Researchers measured Mg2SiO4 (olivine, Pnma, 28 atoms per cell, single crystal, 300 K, single-crystal X-ray diffraction) and found that its volume of the conventional unit cell is 290.2 Å³, or 10.36 Å³ per atom.

When OsO2 (rutile type, P42/mnm, 6 atoms per cell) is measured, the volume of the conventional unit cell is 64.56 Å³, or 10.76 Å³ per atom.

Researchers measured BeCo2Ge (MnCu2Al type (L2_1), Fm-3m, 16 atoms per cell) and found that its volume of the conventional unit cell is 162.8 Å³, or 10.17 Å³ per atom.

Researchers measured Ag5Cd8 (γ-brass, I-43m, 52 atoms per cell) and found that its volume of the conventional unit cell is 1001 Å³, or 19.24 Å³ per atom.

When H9C2N5Cl2 (P21/c, Z = 4, 298 K, diffraction) is measured, the volume of the conventional unit cell is 716.8 Å³, or 9.96 Å³ per atom.

Researchers measured KNbO3 (perovskite, Pm-3m, 5 atoms per cell, single lattice constant given, cubic cell implied) and found that its volume of the conventional unit cell is 64.34 Å³, or 12.87 Å³ per atom.

Researchers measured TiBr3 (α, R-3, hexagonal axes, Z = 6, X-ray diffraction) and found that its volume of the conventional unit cell is 677.1 Å³, or 28.21 Å³ per atom.

When V3Sb (A15, Pm-3n, Z = 2) is measured, the volume of the conventional unit cell is 120.9 Å³, or 15.12 Å³ per atom.